Computed values

| crystal | space group | case | functional | remark | computed bandgap [eV] | experimental value |
|---|---|---|---|---|---|---|
| BaCaLa | P4/nmm | (100) surface, 9.8 Å film | BEEF-vdW | - | 0.00 | - |
| tetragonal ordered ZrCuGe0.5Si0.5Sb | P-4m2 | - | r²SCAN+SOC | - | 0.00 | - |
| monoclinic copper(II) selenate (CuSeO4) | C2/c | - | HSE06 | - | 3.89 | - |
| monoclinic AgCu4As3O12 | C2/c | - | HSE06 | - | 3.35 | - |
| Sr20Ta8O39 | P1 | - | HSE06 | - | 0.00 | - |
| monoclinic PbLi2Na2O4 | C2/m | - | HSE06 | - | 2.88 | - |
| orthorhombic AcCs3O3 | Imma | - | HSE06 | - | 2.45 | - |
| 3R-boron nitride | - | - | GW (G0W0@r²SCAN) | - | 6.43 | optical gap 5.95 eV (3-layer polytype, 8 K, micro-photoluminescence) |
| Fe2NiB | I-4 | +1% uniaxial strain along [001], other dimensions held | HSE06 | - | 0.00 | - |
| tetragonal N8H32Te4Br23Cl | P4mm | - | HSE06+D3 | - | 2.30 | - |
| CdZnSiAs2S | Cmc21 | - | HSEsol | - | 0.83 | - |
| rhombohedral Mn2BeMgTe4 | R3m | - | HSE12s | not the ground state | 2.00 | - |
| CuGaSSe | I-42d | random alloy | HSE06 | - | 1.71 | undoped CuGaSSe (I-42d): optical gap 1.92 eV (temperature not clearly stated, probably 77 K, absorption) |
| Sc5TaN6 | C2/m | - | HSE06 | - | 0.00 | - |
| K3ErSb2O6 | P-3m1 | - | HSE06 | 4f levels left out | 3.79 | - |
| MoFe3Pt4 | Pmma | - | HSE06 | - | 0.00 | - |
| Sc3InAl2N6 | Amm2 | +2.4% uniaxial strain along [010], other dimensions held | PBEsol | - | 0.70 | - |
| Y6SbS4 | Cmcm | - | HSE06 | - | 0.00 | - |
| Ge1−xSnx (x = 0.5) | Fd-3m | random alloy | HSE06 | - | 0.00 | - |
| cubic HfCa6O8 | Fm-3m | - | revPBE0+SOC | - | 6.62 | - |
| monoclinic Ca4NBr5 | C2/m | - | HSE06 | - | 3.79 | - |
| LiBeAs | P63mc | - | PBEsol | - | 1.29 | - |
| KErO2 | R-3m | - | HSE06 | 4f levels left out | 5.64 | - |
| tetragonal AuCs5O2S | P4/mmm | - | LAK | - | 1.09 | - |
| cubic PdPtFe6 | Fm-3m | uniaxial strain ε = +1% along [001] | WC | - | 0.00 | - |
| NiPd3P2 | Ibam | - | HSE06 | - | 0.00 | - |
| hexagonal LuY | P-6m2 | (3+3) SL | HSE06 | - | 0.00 | - |
| monoclinic scandium oxyfluoride | P2_1/c | - | LDA (VWN) | - | 4.43 | - |
| tetragonal BiTi2 | I4/mmm | ε_biax = +3% in the (100) plane, all other strains zero | PBEsol | - | 0.00 | - |
| trigonal UNiPbO6 | P312 | - | HSE06 | - | 2.39 | - |
| monoclinic Ag2YSbS4 | P2/m | - | HSE06 | - | 0.82 | - |
| triclinic Hf3Sc4O12 | P-1 | - | HSE06 | - | 5.37 | - |